Calculated properties

Crystal & Space group & Case & experiment & Theory & Computed bandgap energy [eV] \\
\hline
YPSe₂S₂ & P1̄ & - & - & HSE & 2.21 \\
Eu2BiNbO6 & C2/m & - & - & HSE & 1.26 \\
nickel vanadium germanide Ni₂VGe & P2₁/m & - & - & r²SCAN & 0.00 \\
NbWC2 & Pmm2 & 1 + 1 superlattice & - & PBEsol+DMFT & 0.00 \\
ordered ZnGa₁.₂₅Al₀.₇₅O₄ & Pmma & - & - & HSE & 4.72 \\
V₂CoRu intermetallic & P4/mmm & - & - & HSEsol & 0.00 \\
ordered Sc₀.₄In₀.₄Al₀.₂N & R3m & at 4 gigapascals & - & LDA & 1.63 \\
ordered Ca₂Ge₀.₅Si₀.₅ & R3̄m & - & - & HSE & 1.02 \\
rubidium yttrium indium sulfide RbY₂InS₄ & P6̄m2 & - & - & r2SCAN+rVV10 & 1.89 \\
molybdenum tetrachloride (MoCl₄) & P3̄1m & - & - & HSE & 1.49 \\
Be₃Zn₂SeTe₄ & R3m & - & - & GGA-PBEsol & 1.19 \\
Sr3LaNb3O12 & R3 & - & - & r2SCANh & 4.59 \\
zirconium trisulfide (ZrS₃) & Cmcm & at 4.5 gigapascals & ZrS3 (ZrSe3 type, P21/m) at ambient pressure: optical gap = 2.2 eV (optical absorption) & TPSS & 0.78 \\
barium thioaluminate (BaAl₂S₄) & Ama2 & - & BaAl2S4 (cubic, Pa-3): band gap = 4.1 eV & r²SCAN & 3.82 \\
Ge₂S₃H₂ & R3̄ & - & - & RS-DDH & 4.35 \\
cesium gallium antimonide CsGaSb₂ & C2/c & - & - & HSE & 0.70 \\
ordered Hf₀.₅Zr₀.₅Fe & P4/mmm & - & - & r²SCAN & 0.00 \\
alpha-PbO & P4/nmm & +2% uniaxial strain along [110], other dimensions held & unstrained PbO (tetragonal alpha-PbO (litharge), P4/nmm): band gap = 1.8 eV (single crystal, reflectivity) & PBE0-1/3 & 3.16 \\
InGaSnO5 & P2/m & - & - & r²SCAN & 2.21 \\
yttrium gallium oxide Y₄Ga₂O & Cmce & - & - & HSE & 0.00 \\
Ga₈O₅(BO₄)(BO₃)₃ & Cm & - & Ga8O5(BO4)(BO3)3 (C2/m): band gap = 4.46 eV (powder, sol-gel synthesis) & r²SCAN & 3.58 \\
BiFeₓAl₁₋ₓO₃ (x = 0.125) & R3c & configurationally random alloy & - & HSE & 3.72 \\
ordered Bi₂Te₁.₅S₁.₅ & Pmn2₁ & applied [010]–[100] shear of +0.75% & unstrained Bi2Te1.5S1.5 (alloy, R-3m): band gap = 0.2 eV (ARPES at 10-80 K) & r2SCAN+D3(BJ) & 0.94 \\
ordered Ga₀.₅Al₀.₅N & P4/nmm & under biaxial strain of +0.8% in the (001) plane & - & r²SCAN & 2.51 \\